Fr₂KErCl₆ (francium potassium erbium chloride) (Fm-3m); r2SCAN+rVV10; volume 34 Å³ per atom
RhPdCu3 (Cm); r2SCAN meta-GGA; volume 13 Å³ per atom
Y2C electride (R-3m), +1.5% biaxial strain in the (10-10) plane; BEEF-vdW; volume 23 Å³ per atom [experiment: unstrained Y2C (R-3m): volume = 22.71 Å³/atom (diffraction)]
wurtzite HgTe (P6₃mc); r2SCAN+rVV10; volume 35 Å³ per atom [experiment: HgTe (F-43m): volume = 33.85 Å³/atom (diffraction)]